{"compound": "Ca3LaRh4Sn8", "space_group": "Cm", "method": "DFT (r2SCAN)", "calculated band gap Eg [eV]": 0.0}
{"compound": "BaAm(PO4)2", "space_group": "C2/c", "method": "hybrid DFT (HSE06)", "calculated band gap Eg [eV]": 2.1}
{"compound": "CsTlAgI3", "space_group": "P21/m", "method": "r2SCAN+rVV10", "calculated band gap Eg [eV]": 2.8}
{"compound": "BaZrN2", "space_group": "P4/nmm", "method": "DFT-PBEsol", "calculated band gap Eg [eV]": 0.9, "expt.": "band gap 1.97 eV (polycrystal, optical absorption edge)"}
{"compound": "K2Pd(NO3)4", "space_group": "P21/c", "method": "hybrid DFT (HSE06)", "calculated band gap Eg [eV]": 4.1}
{"compound": "PbGeTeS", "space_group": "R3m", "method": "r2SCAN+rVV10", "calculated band gap Eg [eV]": 0.8}
{"compound": "Li2WO3(TeO3)", "space_group": "P21/c", "system": "geometry optimized with r2SCAN", "method": "r2SCANh", "calculated band gap Eg [eV]": 4.8}
{"compound": "Ge3Te2Se", "space_group": "C2/m", "method": "hybrid DFT (HSE06)", "calculated band gap Eg [eV]": 0.5}
{"compound": "Sn4Ge10SiC", "space_group": "P1", "system": "(001) in-plane biaxial strain of -0.75%", "method": "DFT-PBEsol", "calculated band gap Eg [eV]": 0.0}
{"compound": "C7H5NO5", "space_group": "P-1", "system": "(100) in-plane biaxial strain of +0.8%", "method": "rVV10", "calculated band gap Eg [eV]": 2.3}
{"compound": "MgHg2Te3", "space_group": "P-3m1", "method": "DFT (r2SCAN)", "calculated band gap Eg [eV]": 0.0}
{"compound": "rhombohedral Gd6UO12", "method": "hybrid DFT (HSE06)", "calculated band gap Eg [eV]": 3.4}
{"compound": "Rb2CdGeCl6", "space_group": "Fm-3m", "method": "r2SCAN+rVV10", "calculated band gap Eg [eV]": 2.1}
{"compound": "BaSrCdB2O6", "space_group": "Cm", "method": "HISS", "calculated band gap Eg [eV]": 6.0}
{"compound": "LaHfSbO6", "space_group": "P312", "method": "TASK", "calculated band gap Eg [eV]": 5.0}
{"compound": "Cs2Au2Sn", "space_group": "Fdd2", "method": "hybrid DFT (HSE06)", "calculated band gap Eg [eV]": 0.8}
{"compound": "ZnInGeAs3", "space_group": "C2221", "method": "hybrid DFT (HSE06)", "calculated band gap Eg [eV]": 0.7}
{"compound": "Mn2As2O7", "space_group": "C2/m", "method": "hybrid DFT (HSE06)", "calculated band gap Eg [eV]": 3.5}
{"compound": "GaMo4Te4S4", "space_group": "F-43m", "method": "hybrid DFT (HSE06)", "calculated band gap Eg [eV]": 0.9}
{"compound": "Mg2Pd5ZnSi2", "space_group": "P4/mbm", "method": "DFT (r2SCAN)", "calculated band gap Eg [eV]": 0.0}
{"compound": "C20H24N6NiO4", "space_group": "P-1", "method": "hybrid DFT (HSE06)", "calculated band gap Eg [eV]": 2.9}
{"compound": "(100)-oriented BaCa surface", "space_group": "P4/nmm", "system": "thickness t = 11.7 Å", "method": "hybrid DFT (HSE06)", "calculated band gap Eg [eV]": 0.0}
{"compound": "P2O3F4 (difluorophosphoric anhydride)", "space_group": "Cmcm", "method": "GW (G0W0 from r2SCAN)", "calculated band gap Eg [eV]": 10.9}
{"compound": "K2NiF4-type calcium orthosilicate", "space_group": "I4/mmm", "system": "sheared by +4.5% between the [001] and [100] axes", "method": "B3PW91", "calculated band gap Eg [eV]": 6.4}
{"compound": "NaCl-type strontium monoselenide", "method": "optB88-vdW", "calculated band gap Eg [eV]": 2.2, "expt.": "band gap 3.81 eV (NaCl structure, 2 K, indirect, X-Gamma)"}
{"compound": "Zr3O", "space_group": "R-3m", "method": "DFT (r2SCAN)", "calculated band gap Eg [eV]": 0.0}
{"compound": "NbMoS4", "space_group": "P-6m2", "method": "hybrid DFT (HSE06)", "calculated band gap Eg [eV]": 0.0}
{"compound": "Cu2CdGeTeSe3", "space_group": "I-42m", "system": "randomly mixed alloy", "method": "hybrid DFT (HSE06)", "calculated band gap Eg [eV]": 0.8}
{"compound": "Mg2Ti3VS8", "space_group": "Cm", "method": "hybrid DFT (HSE06)", "calculated band gap Eg [eV]": 0.8}
{"compound": "Ga3AlN2Sb2", "space_group": "P3m1", "method": "hybrid DFT (HSE06)", "calculated band gap Eg [eV]": 0.0}
{"compound": "LiYS2", "space_group": "I41/amd", "system": "(001) in-plane biaxial strain of -0.8%", "method": "hybrid DFT (HSE06)", "calculated band gap Eg [eV]": 3.0}
{"compound": "Y6FeGa2", "space_group": "P-62m", "method": "DFT (r2SCAN)", "calculated band gap Eg [eV]": 0.0}